Computed values

Crystal	Symmetry	System	Functional	Remark	Calculated minimum direct band gap [eV]	measured
rhombohedral Sc2Te3	No. 166	two-dimensional structure, 1-layer slab	LDA	-	0.878	-
vacancy-ordered double perovskite PtRb2Cl6	-	fixed Cs2PtCl6 cell	WC+SOC	-	1.787	-
zincblende CdTe	No. 216	-	HSE06	-	1.589	band gap = 1.45 eV (bulk)
O3-NaRhO2	R-3m	+3% biaxial strain in the (0001) plane, other dimensions held	GGA-PBE	-	1.294	unstrained NaRhO2 (R-3m): band gap = 1.8 eV (298 K, UV-vis diffuse reflectance)
cooperite (PtS)	-	-	HSE06	-	1.802	band gap = 0.64 eV (tetragonal, B17, polycrystal, thermal gap, p-type)
NaBiZr2O6	P4/mmm	-	GGA-PBEsol	-	2.372	-
naquite (FeSi)	-	external pressure of 4 GPa	PBE0	doubtful	1.851	FeSi (cubic FeSi (B20), P213) at ambient pressure: smallest direct gap = 0.07 eV (single crystal, 7 K, spectroscopic ellipsometry)
tetragonal ZrO2	-	-1% biaxial strain parallel to (001)	HSE06@PBE	-	6.266	ZrO2 (tetragonal, P42/nmc): smallest direct gap = 5.87 eV (film, nanostructure, 5 nm layers in Al2O3 nanolaminate, Al2O3 absorption subtracted, optical transmission and reflection)